Task: estimate the PBEsol result for Fe2Au5Si [Pbam] (remark: not the ground state).
Answer: total magnetic moment per atom 0.72 μB/atom

Task: estimate the r2SCAN result for FeTh2S5 [C2/c].
Answer: total magnetic moment per atom 0.00 μB/atom

Task: estimate the r2SCAN-L result for Rh2Si [Pnma].
Answer: total magnetic moment per atom 0.00 μB/atom

Q: What does r2SCAN give for CsHg2F8 [Immm]?
A: The total magnetic moment per atom is 0.00 μB/atom.

Q: What does r2SCAN give for FeIrPt6 [I4/mmm]?
A: The total magnetic moment per atom is 0.00 μB/atom.

Q: What does r2SCAN give for Cu2O(SeO3) [P2_1/c]?
A: The total magnetic moment per atom is 0.00 μB/atom.
Measurements on Cu2O(SeO3) (P213) find a saturation moment per atom of 0.1429 μB (single crystal, 2 K, SQUID magnetometry).

Task: estimate the HSE06+D3 result for Bi2Sn3Te6 [R-3m].
Answer: total magnetic moment per atom 0.00 μB/atom

Task: estimate the r2SCAN+U result for FeGeO3 [P2/m].
Answer: total magnetic moment per atom 0.00 μB/atom